Simulation summary

Be2Sn2P3Sb (C2), on the lattice of Be2Sn2P3As by GW (G0W0@HSE06) => theoretical band gap 1.04 eV
hexagonal MgCu2 (#194) by HISS => theoretical band gap 0.00 eV [experiment: MgCu2 (Fd-3m): band gap 0 eV (metallic, no gap)]
rhombohedral BiGaO3 (#161) by HSE06 => theoretical band gap 4.29 eV
layered perovskite Sr2TiO4, +3% shear strain between [100] and [001] by r2SCAN => theoretical band gap 2.42 eV [experiment: unstrained Sr2TiO4 (Ruddlesden-Popper n=1 layered perovskite, tetragonal, I4/mmm): band gap 3.33 eV (powder, UV-Vis diffuse reflectance)]
monoclinic Sn2Zn4SSe5 (#8) by r2SCAN => theoretical band gap 1.33 eV
triclinic C16H16BrNO2 (#2) by HSE06 => theoretical band gap 4.16 eV
triclinic C17H17NO5 (#2) by HSE06 => theoretical band gap 4.08 eV
tetragonal LiBa4Ga5Se12 (#114), on the r2SCAN+rVV10 structure by mBJ => theoretical band gap 2.87 eV
CsAgPmCl5 (C2/c) by HSE06 (remark: 4f levels left out) => theoretical band gap 4.69 eV
PdAuBi6 (R-3), (11-20) surface, 7.0 Å film by HSE06 => theoretical band gap 0.00 eV
tetragonal Hf3C2N (#139) by HSE06 => theoretical band gap 0.00 eV
tetragonal Ca4ReN5 (#79) by HSE06 => theoretical band gap 2.48 eV